Computed values

With DFT (r2SCAN), we obtain for ZnTa2(P2O7)3 (P21/c) a bulk elastic modulus of 40 GPa.

With DFT (r2SCAN), we obtain for TiRhPt6 (P4/mmm) a Drude plasma energy ħΩ_p of 3.29 eV, a v_F,rms of 2.42 ×10⁵ m/s, a ρ_0 × λ of 12.4 ×10⁻¹⁶ Ω m², a minimum plasma frequency of 3.11 eV, a maximum plasma frequency of 3.60 eV and a figure of merit ρλ along the optimal transport axis of 10.3 ×10⁻¹⁶ Ω m².

With r2SCAN+rVV10, we obtain for Sr2AuP (P21/m) a zz component of the P electric-field-gradient tensor in its principal axis system of -1.42 ×10²¹ V/m² and an asymmetry parameter of the electric field gradient at P of 0.14.

Calculations on SrLaGa2 (P21/m) with DFT (r2SCAN) yield an interband part of Im ε(ω) at a photon energy of 0.5 eV of 38, an interband part of Im ε(ω) at a photon energy of 0.75 eV of 34, an interband part of Im ε(ω) at a photon energy of 1 eV of 22, an interband part of Im ε(ω) at a photon energy of 1.25 eV of 18, an interband part of Im ε(ω) at a photon energy of 1.5 eV of 19 and an interband part of Im ε(ω) at a photon energy of 2 eV of 16.

With DFT (r2SCAN), we obtain for NaLiMnSe2 (P3m1) a zz component of the Na electric-field-gradient tensor in its principal axis system of -0.023 ×10²¹ V/m², an asymmetry parameter of the electric field gradient at Na of 0.06, an absolute value of the nuclear quadrupole coupling constant of sodium of 0.059 MHz, a highest nuclear quadrupole resonance frequency of sodium of 0.029 MHz, a zz component of the Li electric-field-gradient tensor in its principal axis system of 0.113 ×10²¹ V/m² and an asymmetry parameter of the electric field gradient at Li of 0.00.

Calculations on Ag3SeF (P21/c) with DFT (r2SCAN) yield a m_e* at 12° from c of 0.091 m₀, an electron effective mass m_e* along the b direction of 0.22 m₀ and an effective electron mass at 12° to the a* axis of 0.40 m₀.

Calculations on SrLa2Sn2 (P4/mbm) with DFT (r2SCAN) yield a zz component of the Sr electric-field-gradient tensor in its principal axis system of 14.0 ×10²¹ V/m², an asymmetry parameter of the electric field gradient at Sr of 0.00, an absolute value of the nuclear quadrupole coupling constant of strontium of 103 MHz, a highest nuclear quadrupole resonance frequency of strontium of 17.2 MHz, a zz component of the La electric-field-gradient tensor in its principal axis system of -13.2 ×10²¹ V/m² and an asymmetry parameter of the electric field gradient at La of 0.55.

With an estimate of Ce³⁺'s light (PBEsol ΔSCF and a learned potential's force constants), we obtain for SrCa(CO3)2 (Pmc21) an estimated ΔE_Stokes(Ce³⁺) of 0.19 eV and an estimated PL linewidth of each Ce(III) doublet component at T = 300 K of 180 meV.

With DFT (r2SCAN), we obtain for Hf3Pd4In (P4/mmm) an E_form of -0.6 eV per atom.

With hybrid DFT (HSE06), we obtain for CaIn2F8 (C2/m) an ε_inf of 2.12, an optical index n of 1.46, a n_max − n_min of 0.051, a below-gap reflectance of 0.035 and an electronic contribution to the polarizability of 10.4 Å³ per formula unit.

With r2SCAN+U, we obtain for NiTe2O5 (Pnma) a bulk elastic modulus of 57 GPa.

With DFT (r2SCAN), we obtain for LiCuGa2Se4 (I-4) (uniaxial [110] strain of +1.5%, laterally clamped) a lowest zone-center optical phonon frequency (negative if imaginary) of 68.38 cm⁻¹.